{"formula": "CdAlBiTe", "sg": "R3m", "xc": "DFT (r2SCAN)", "lattice thermal conductivity κ_a at 300 K from r2SCAN BTE calculations [W m⁻¹ K⁻¹]": 7.04, "r2SCAN lattice thermal conductivity κ_L in the b direction at 300 K from the phonon Boltzmann equation [W m⁻¹ K⁻¹]": 7.04, "κ_L,c(300 K) from DFT (r2SCAN) + phonon BTE [W m⁻¹ K⁻¹]": 6.11, "phonon mean free path at 50% cumulative lattice thermal conductivity at 300 K (BTE, r2SCAN) [nm]": 100.0, "average LTC at 300 K excluding isotope scattering, from r2SCAN Boltzmann transport calculations [W m⁻¹ K⁻¹]": 6.82, "relative weight of four-phonon processes in the scattering of heat-conducting phonons at 300 K (r2SCAN Boltzmann transport) [%]": 24.0}
{"formula": "ZrP2S6", "sg": "P4_2/m", "xc": "DFT (r2SCAN)", "formation energy relative to the convex hull [meV per atom]": 0.0, "E_coh [eV/atom]": 4.15, "D_calc [g cm⁻³]": 2.60}
{"formula": "CoLaN", "sg": "P4_2/mmc", "xc": "DFT (r2SCAN)", "bare Drude plasma energy [eV]": 2.37, "smallest principal Drude plasma energy ħω_p [eV]": 0.35, "position of the lowest plasmon resonance [eV]": 10.96, "solar absorptivity of the opaque material [%]": 53, "light transmittance τ_v of a 10 nm layer [%]": 39, "hyperbolic spectral bandwidth Δ(ħω) [eV]": 0.04}
{"formula": "Al3NP2", "sg": "P3m1", "case": "-3% biaxial strain in the (0001) plane", "xc": "DFT (r2SCAN)", "lowest q = 0 optical phonon frequency ν_opt (minus sign if imaginary) [cm⁻¹]": 94.90}
{"formula": "Ti6Ni5Ru", "sg": "C2/m", "xc": "DFT (r2SCAN)", "mean Ti Bader volume [Å³]": 10.1, "mean Ni Bader volume [Å³]": 16.4, "mean Ru Bader volume [Å³]": 20.6}
{"formula": "Sr3Si2P4", "sg": "C2/c", "xc": "r2SCAN+rVV10", "√⟨u_a²⟩ of Sr at 298 K [Å]": 0.097, "Sr rms displacement from equilibrium along b, ⟨u_b²⟩^(1/2), at 298 K [Å]": 0.095, "u_rms,∥c(Sr, 298 K) [Å]": 0.102, "√⟨u_a²⟩ of Si at 298 K [Å]": 0.081, "Si rms displacement from equilibrium along b, ⟨u_b²⟩^(1/2), at 298 K [Å]": 0.084, "u_rms,∥c(Si, 298 K) [Å]": 0.087}
{"formula": "Zn6Mg6Sc", "sg": "Immm", "xc": "DFT (r2SCAN)", "single-crystal elastic constant C44 [GPa]": 38.4, "single-crystal elastic constant C55 [GPa]": 41.7, "single-crystal elastic constant C66 [GPa]": 48.5}
{"formula": "B2 MgEr", "xc": "DFT (r2SCAN)", "shortest Er–Mg bond length [Å]": 3.26}
{"formula": "Mg3BN3", "sg": "P4/mmm", "case": "at 300 K", "xc": "DFT (r2SCAN)", "lattice thermal conductivity [W m⁻¹ K⁻¹]": 16, "lattice thermal conductivity κ_l in the absence of isotopic disorder [W m⁻¹ K⁻¹]": 16, "lattice thermal conductivity κ_L for 100 nm grains [W m⁻¹ K⁻¹]": 11, "thermal diffusivity α (lattice only) [mm²/s]": 5.7, "C_V/V [MJ/(m³ K)]": 2.72, "anharmonic phonon linewidth as a percentage of phonon frequency (weighted by heat capacity)": 2.1}
{"formula": "InAl3Cu2Ag", "sg": "Amm2", "xc": "hybrid DFT (HSE06)", "electronic DOS in a window of about ±0.4 eV centered on the Fermi energy [states/eV per atom]": 0.308}
{"formula": "cubic InAs(111)A on tetragonal BaSe3(100)", "xc": "r2SCAN+rVV10 with HSE06 band edges", "hole barrier from the film into the substrate [eV]": 1.11, "electron barrier from the substrate into the film [eV]": -0.46}
{"formula": "C6H16ClN", "sg": "P31c", "case": "at 1.5 GPa", "xc": "r2SCAN+D3(BJ)", "unit-cell edge length a [Å]": 7.942, "length of lattice vector c [Å]": 6.689, "D_calc [g cm⁻³]": 1.251, "average distance from each atom to its closest neighbor [Å]": 1.123, "shortest Cl nearest-neighbour distance [Å]": 1.976, "maximum first-shell Cl–neighbour separation r_max [Å]": 1.976, "experimental value": "C6H16ClN (P31c) at ambient pressure: a = 8.254, c = 6.996 Å (120 K, diffraction)"}